{"compound": "MgInAlSiS6", "space_group": "P31", "method": "a learned potential, on a structure that the potential relaxed and DFT didn't", "volume by a learned potential, on a structure that it relaxed and DFT didn't [Å³ per atom]": 21.94, "formation energy by a learned potential, on a structure that it relaxed and DFT didn't [eV per atom]": -1.083, "energy above rivals by a learned potential, on a structure that it relaxed and DFT didn't [meV per atom]": 39}
{"compound": "Y4N2Se2S", "space_group": "C2/m", "method": "r²SCAN", "elastic constant (C46) [GPa]": -7.6}
{"compound": "Fe3Ni", "space_group": "I4/mmm", "system": "Ni-site Co, sublattice concentration 1/9", "method": "r²SCAN", "net spin moment of the cell [μB]": 83.38, "largest spin moment on one atom [μB]": 3.041}
{"compound": "Ga4SnSb2Te", "space_group": "I-42m", "method": "Boltzmann equation in r2SCAN+rVV10", "share of the lattice thermal conductivity that is tunnelling between modes at 300 K by the Boltzmann equation in r2SCAN [%]": 1.04, "ratio of the lattice thermal conductivity in r2SCAN with dispersion forces at 300 K in the best direction to that in the worst": 1.11, "lattice thermal conductivity in r2SCAN with dispersion forces at 300 K in the worst direction [W/(m K)]": 13.39, "mean width of the phonons, as a share of their frequency, in r2SCAN with dispersion forces at 300 K [%]": 0.7, "mean lattice thermal conductivity at 300 K by the Boltzmann equation in r2SCAN [W/(m K)]": 14.39}
{"compound": "divanadium pentoxide", "space_group": "C2/m", "system": "at T = 300 K", "method": "r2SCAN+rVV10", "cubic forces at classical thermal displacements percent of harmonic": 15, "four phonon percent of heat carrying phonons scattering": 11, "tunnelling percent of conductivity": 5}
{"compound": "monoclinic Ba2BiSbO6", "method": "r²SCAN", "energy above hull [meV/atom]": 0.0, "cohesive energy [eV/atom]": 4.83, "density [g/cm³]": 7.41, "formation energy with spin-orbit coupling [eV/atom]": -2.180}
{"compound": "Zr3Ti2Zn3", "space_group": "Immm", "method": "r²SCAN", "unscreened plasma energy of free electrons [eV]": 2.60, "least unscreened plasma energy over polarisations [eV]": 1.44, "lowest plasmon [eV]": 15.36, "sunlight absorbed by an opaque piece [%]": 44, "daylight through a 10 nm film [%]": 21, "width of hyperbolic range [eV]": 0.00}
{"compound": "Rb4RuO5", "space_group": "C2", "method": "r2SCAN shifted to the HSE06 gap", "refractive index at long wavelengths": 1.88, "electronic permittivity": 3.52, "refractive index at 589 nm": 1.97, "birefringence at long wavelengths": 0.171, "birefringence at 589 nm": 0.260, "onset of direct absorption at 1 per μm [eV]": 2.66}
{"compound": "rhombohedral double perovskite Ba2BiTaO6", "method": "r²SCAN", "field gradient Vzz (O) [×10²¹ V/m²]": 2.40, "field gradient's asymmetry (O)": 0.33, "quadrupole coupling size (O) [MHz]": 1.48, "highest NQR line (O) [MHz]": 0.436}
{"compound": "Cm2TeS2", "space_group": "P-3m1", "method": "r2SCAN+rVV10", "calculated band gap with spin-orbit coupling [eV]": 1.70}
{"compound": "W2B3", "space_group": "Imm2", "method": "r2SCAN-L", "volume [Å³/atom]": 10}
{"compound": "D022 VNi3", "space_group": "I4/mmm", "system": "(112) surface, ending in VNi3 over VNi3", "method": "r²SCAN", "outer atoms move out from slab middle (V) [Å]": -0.10, "outer atoms move out from slab middle (Ni) [Å]": -0.02}
{"compound": "Ba2CrN3", "space_group": "P-1", "system": "at T = 300 K", "method": "r²SCAN", "frequency below which heat is carried in 100 nm grains (50%) [cm-1]": 54, "frequency below which heat is carried in 100 nm grains (90%) [cm-1]": 212}
{"compound": "Ag3(PO4)2", "space_group": "P1", "method": "r²SCAN", "energy above hull [meV/atom]": 92, "cohesive energy [eV/atom]": 4.23, "density [g/cm³]": 4.50}
{"compound": "LaSe3 bilayer", "method": "r2SCAN+rVV10", "normal stiffness [GPa/nm]": 54.8, "shear stiffness [GPa/nm]": 13.3, "gap between the layers' outermost nuclei [Å]": 3.526}
{"compound": "stannite Cu2CdSnSe4", "space_group": "I-42m", "system": "+4.5% uniaxial strain along [001]", "method": "HSE", "calculated band gap [eV]": 0.7, "experiment": "unstrained Cu2CdSnSe4 (I-42m): band gap = 0.89 eV"}